DFT results

cristobalite-like germanium(IV) selenide (space group I-42d), vanadium-for-Ge substitution, in the growth that favours it most; r2SCAN+rVV10 with HSE06 band edges; defect formation energy at mid-gap 0.87 eV
AgCaGe2Pt (space group I-4m2); HSE06; calculated energy band gap 0.00 eV
Ba2InPt (space group Amm2); r2SCAN; intraband plasma frequency 3.06 eV; rms electron group velocity at EF 3.78 ×10⁵ m/s; interconnect figure of merit ρλ 22.1 ×10⁻¹⁶ Ω m²; lowest plasma frequency ωp 1.68 eV; maximum plasma frequency 3.82 eV; product of bulk resistivity and mean free path (ρ0λ) along the optimal axis 15.9 ×10⁻¹⁶ Ω m²
Cu3O12V4Y (space group C2/m); r2SCAN+U; yttrium 4d density of states at the Fermi energy per eV per yttrium atom 0.005; copper 3d density of states at the Fermi energy per eV per copper atom 0.14; vanadium 3d density of states at the Fermi energy per eV per vanadium atom 0.37; oxygen 2p density of states at the Fermi energy per eV per oxygen atom 0.033
P42/mnm SnO2(110) on P-4m2 AlInP2(100) [zincblende (110)], fit 3; r2SCAN+rVV10 with HSE06 band edges; valence band offset Ev(SnO2) − Ev(AlInP2) -2.18 eV; conduction band offset Ec(SnO2) − Ec(AlInP2) -1.51 eV
Hf2Sn3S9Se (space group Cm); r2SCAN+D3(BJ); cell volume per atom 23.1 Å^3/atom
GaP0.756Sb0.244 (space group F-43m), configurationally random alloy; HSE06; calculated Eg (with SOC) 1.71 eV; calculated smallest direct band-gap energy Eg,dir 1.91 eV; calculated band gap bowing parameter 1.23 eV; bowing parameter with spin-orbit coupling 1.39 eV
InNbO4 (indium orthoniobate) (space group P2/c), +4.5% shear strain between [100] and [010]; PET-MAD-S 1.6 (machine-learned potential) (remark: without LO-TO splitting); top zone-centre optical mode 784 cm-1; vs expt.: unstrained InNbO4 (P2/c): highest zone-centre phonon = 817 cm⁻¹ (powder, Raman spectroscopy)
Si(CN2)2 (silicon dicarbodiimide) (space group Pn-3m), Si 2p3/2 core electrons; HSE06; VBM-referenced binding energy (BE) 100.97 eV
MoNb2Ti4, (001)-cut slab, about 12 Å thick ({11-20} on the underlying hexagonal axes); PBEsol; E_vac − EF 3.99 eV
CdMg3Te6Zn2 (space group Cm); PET-MAD-S 1.6 (machine-learned potential); ΔHf -0.83 eV/atom
GdKO3Pd (space group C2/m), (1 0 0) slab, 6.3 Å film; r2SCAN (remark: doubtful: it includes the strain energy of another functional's geometry); surface formation energy 0.74 J m⁻²
CaBr2·6H2O (space group P321), Se(Br) defect; r2SCAN+rVV10 with HSE06 band edges; transition level ε(1+/0) measured from the VBM 1.49 eV; transition level ε(1+/0) measured down from the CBM 3.88 eV; transition level ε(0/1−) measured from the VBM 2.24 eV; transition level ε(0/1−) measured down from the CBM 3.13 eV
amorphous Al2SiO5, In on Al's site, mean over sites; HSE06 (remark: this method missed its lab check; a learned potential made the glass; HSE06 spreads holes too much in silica; only 1 of 6 sites gave a value); vertical CTL (0 → +1) vs. VBM -0.43 eV; vertical charge transition level below the CBM, charge 0 to +1 6.19 eV
monoclinic barium iridium trioxide (space group C2/m); r2SCAN; TN 57 K; molecular-field ordering temperature 91 K; Weiss temperature 61 K; energy width of the spin-wave spectrum 55 meV
Ba2Bi2Se5 (space group P-3m1); r2SCAN+rVV10; ratio of bulk modulus to shear modulus 1.80; longitudinal sound velocity 3.20 km/s; shear-wave speed cs 1.81 km/s; mean acoustic wave velocity 2.01 km/s; θD 189 K; amorphous limit of the lattice thermal conductivity 0.38 W/m-K